| Compound | Space group | System | Method | Result | lab value |
|---|---|---|---|---|---|
| Fe2Si | P-3m1 | - | PBEsol | a 3.883 Å; cell parameter along the c axis 4.776 Å; volumetric mass density 7.443 g cm⁻³; average nearest-neighbor distance ⟨d_NN⟩ 2.358 Å | a = 3.978, c = 5.069 Å (single crystal, single-crystal X-ray diffraction); Fe2Si (phase not stated): density 7 g/cm³ |
| hexagonal GaTe | P6_3/mmc | P_Ga center, 25% P substitution | r2SCAN+D3(BJ) | a 4.248 Å; cell parameter along the c axis 15.84 Å; doped-site bond distance d_avg, averaged over the 4 nearest neighbours 2.493 Å; relative change in mean atomic volume 1.560 % | - |
| filled skutterudite ThRu4P12 | - | Si_P center, sublattice concentration 1/24 | r2SCAN | a 8.080 Å; doped-site bond distance d_avg, averaged over the 4 nearest neighbours 2.374 Å; relative change in mean atomic volume 0.223 % | - |
| HgSO4 | Pmn2_1 | - | vdW-DF3-opt2 | a 6.624 Å; b-axis lattice constant 4.807 Å; cell parameter along the c axis 4.869 Å | a = 6.581, b = 4.785, c = 4.821 Å (diffraction, on the paper's own axes) |